Simulation summary

Within PET-MAD-S 1.6 (machine-learned potential), AgCuSi (space group P63/mmc, #194) (remark: without LO-TO splitting) is found to have a maximum zone-center phonon frequency (no LO-TO splitting) of 269 cm^-1.
wurtzite magnesium telluride (space group P63mc, #186) was studied in PET-OMAD-S (machine-learned potential) (remark: without LO-TO splitting), where its maximum zone-center phonon frequency (no LO-TO splitting) equals 259 cm^-1.
Within PBEsol, rocksalt strontia (remark: without LO-TO splitting) is found to have a maximum zone-center phonon frequency (no LO-TO splitting) of 205 cm^-1. Experiment gives it a highest zone-centre phonon of 227 cm⁻¹ (infrared dielectric response).
Within LDA, rocksalt scandium monosulfide (P = 7.5 GPa) (remark: without LO-TO splitting) is found to have a maximum zone-center phonon frequency (no LO-TO splitting) of 376 cm^-1.
Within PBEsol, InGaN2 (space group R3m, #160) (+3.6% [0001] uniaxial strain) (remark: without LO-TO splitting) is found to have a maximum zone-center phonon frequency (no LO-TO splitting) of 614 cm^-1.
TiMo2 (space group I4/mmm, #139) (at the lattice parameters of WMo2) was studied in PBEsol (remark: without LO-TO splitting), where its maximum zone-center phonon frequency (no LO-TO splitting) equals 262 cm^-1.
Within AM05, TiWTaAl (space group F-43m) (remark: without LO-TO splitting) is found to have a maximum zone-center phonon frequency (no LO-TO splitting) of 326 cm^-1.
Within PBEsol, ZnGeN2 (zinc germanium nitride) (space group R-3m, #166) ((0001) in-plane biaxial strain of -1.2%) (remark: without LO-TO splitting) is found to have a maximum zone-center phonon frequency (no LO-TO splitting) of 643 cm^-1. In the lab, unstrained ZnGeN2 (Pna21) shows a highest zone-centre phonon of 785.9 cm⁻¹ (single crystal, polarized micro-Raman).
Within HSE06, FrLaO2 (space group I-42d, #122) (remark: without LO-TO splitting) is found to have a maximum zone-center phonon frequency (no LO-TO splitting) of 616 cm^-1.
TiNbCo6 (space group P-6m2, #187) was studied in SevenNet-l3i5 (machine-learned potential) (remark: without LO-TO splitting), where its maximum zone-center phonon frequency (no LO-TO splitting) equals 274 cm^-1.
Within r2SCAN, KTl(CN)4 (potassium tetracyanothallate(III)) (space group I41/a, #88) (remark: without LO-TO splitting) is found to have a maximum zone-center phonon frequency (no LO-TO splitting) of 2243 cm^-1.
antifluorite sodium selenide (space group Fm-3m, #225) (+1.5% [001] uniaxial strain) was studied in PBEsol (remark: without LO-TO splitting), where its maximum zone-center phonon frequency (no LO-TO splitting) equals 177 cm^-1.
Within PET-OMat-S (machine-learned potential), ScInAlN3 (space group P3m1, #156) (+1% [0001] uniaxial strain) (remark: without LO-TO splitting) is found to have a maximum zone-center phonon frequency (no LO-TO splitting) of 638 cm^-1.
Within r2SCAN, Li2CuPb (space group F-43m, #216) (remark: without LO-TO splitting) is found to have a maximum zone-center phonon frequency (no LO-TO splitting) of 354 cm^-1.
Within PBEsol, O3-lithium cobaltate ((10-10) in-plane biaxial strain of -3%) (remark: without LO-TO splitting) is found to have a maximum zone-center phonon frequency (no LO-TO splitting) of 611 cm^-1. Measurements on unstrained LiCoO2 (R-3m) find a highest zone-centre phonon of 594 cm⁻¹ (powder, Raman mapping).
Within r2SCAN+rVV10, ScAlSe3 (space group Pm, #6) (remark: without LO-TO splitting) is found to have a maximum zone-center phonon frequency (no LO-TO splitting) of 409 cm^-1.